AlGa3NAs3 (space group P3m1, trigonal) | DFT-LDA | volume 19.3 Å³ per atom
CH7NO (space group Pbca, orthorhombic) | r2SCAN+rVV10 | distance to the next valence band 0.00 eV
AgNaKCl3 (space group P2_1/m, monoclinic) | r2SCAN+rVV10 | mean Bader basin volume (K) 20.9 Å³ | mean Bader basin volume (Na) 9.1 Å³ | mean Bader basin volume (Ag) 20.5 Å³ | mean Bader basin volume (Cl) 32.8 Å³
AuPtPd (space group P3m1, trigonal) | r²SCAN | unscreened plasma energy of free electrons 6.47 eV | least unscreened plasma energy over polarisations 5.98 eV | plasmonic quality −ε1/ε2 at 633 nm 0.77 | sunlight absorbed by an opaque piece 27 % | daylight through a 10 nm film 24 % | width of hyperbolic range 0.00 eV
CuAgBaF6 (space group C2, monoclinic) | r2SCAN+U | mean Bader charge (Ag) 1.25 e | mean Bader charge (Ba) 1.77 e | mean Bader charge (Cu) 1.42 e | mean Bader charge (F) -0.74 e
YScNi2Al4 (space group Amm2) | r²SCAN | states at the Fermi level per eV per atom of its element (Y 4d) 0.63 | states at the Fermi level per eV per atom of its element (Sc 3d) 0.71 | states at the Fermi level per eV per atom of its element (Ni 3d) 0.26 | states at the Fermi level per eV per atom of its element (Al 3p) 0.26
BiIn2Ni2Au2Sb (space group Pm, monoclinic) | PET-OMat-S (machine-learned potential) | formation energy -0.12 eV per atom
MnTi5Sb2 (space group I4/mcm, tetragonal) | r²SCAN | field gradient Vzz (Mn) -2.66 ×10²¹ V/m² | field gradient's asymmetry (Mn) 0.00 | quadrupole coupling size (Mn) 21.3 MHz | highest NQR line (Mn) 6.38 MHz | field gradient Vzz (Sb) 13.5 ×10²¹ V/m² | field gradient's asymmetry (Sb) 0.93
delafossite cuprous ferrite | HSE | volume 11.4 Å³ per atom [lab value: volume = 11.41 Å³/atom (diffraction)]
BiCuCa (space group P6_3/mmc, hexagonal) | r2SCAN+rVV10 (remark: has imaginary modes; without LO-TO splitting) | highest zone-center phonon frequency 217 cm⁻¹
GaNi6Hf (space group P4/mmm, tetragonal) | r²SCAN | net magnetic moment 0.07 μB per atom
Mg2NiIn3 (space group Cmcm) | r²SCAN | formation energy -0.12 eV per atom